Calculated properties

r²SCAN predicts that Ta3ReTc2 [P-3m1] has a ρ of 15.97 g/cm³, an energy relative to competing phases of 1 meV atom⁻¹, an atomisation energy per atom of 7.88 eV/atom and a Fermi-level density of states of 0.20 per eV per atom.
r²SCAN gives Hf1 Se1 Ta1 [P4/nmm] a ρ of 11.80 g/cm³, an energy relative to competing phases of 29 meV atom⁻¹, an atomisation energy per atom of 6.48 eV/atom and a Fermi-level density of states of 0.68 per eV per atom.
r2SCAN+U gives Cr3 Li3 Ni2 O8 [F222] a ρ of 5.00 g/cm³ and an energy relative to competing phases of 17 meV atom⁻¹.
r2SCAN+rVV10 gives Au1 Se2 Y1 [C2/m] a ρ of 6.57 g/cm³ and an atomisation energy per atom of 4.65 eV/atom.
r²SCAN gives rock-salt ScS a ρ of 3.61 g/cm³, an energy relative to competing phases of 13 meV atom⁻¹ and a Fermi-level density of states of 0.52 per eV per atom. Measurements on it find a density of 3.66 g/cm³ (NaCl type, 298 K).
GGA-PBE gives Cl7 Lu1 Zr1 [P-1] a ρ of 2.32 g/cm³, an energy relative to competing phases of 29 meV atom⁻¹ and an atomisation energy per atom of 4.29 eV/atom.
r²SCAN gives As1 Rh1 Sc1 [Pnma] a ρ of 7.53 g/cm³, an energy relative to competing phases of 5 meV atom⁻¹, an atomisation energy per atom of 5.32 eV/atom and a Fermi-level density of states of 0.73 per eV per atom.
r²SCAN predicts that Cs2PdSbP [P21/m] has a ρ of 4.86 g/cm³, an energy relative to competing phases of 26 meV atom⁻¹ and an atomisation energy per atom of 2.90 eV/atom.
r2SCAN+rVV10 predicts that KSn3SbTe5 [R3m] has a ρ of 5.76 g/cm³, an energy relative to competing phases of 1 meV atom⁻¹ and an atomisation energy per atom of 3.08 eV/atom.
r2SCAN+U gives Ba1 Co1 Ge2 O6 [I4/m] a ρ of 4.68 g/cm³ and an energy relative to competing phases of 93 meV atom⁻¹.
GGA-PBEsol predicts that Be5 Pt1 [F-43m] has a ρ of 7.609 g/cm³, an average nearest-neighbour interatomic distance of 2.216 angstrom, an a of 5.941 angstrom and a Pt-site bond length averaged over the 16 nearest neighbours of 2.491 angstrom. Experimentally, it has a = 5.971 Å (single crystal, single-crystal X-ray diffraction).
r2SCAN+rVV10 predicts that As3 Cr3 Cs1 [P2_1/m] has a ρ of 4.97 g/cm³, an energy relative to competing phases of 105 meV atom⁻¹, an atomisation energy per atom of 3.34 eV/atom and a Fermi-level density of states of 0.31 per eV per atom.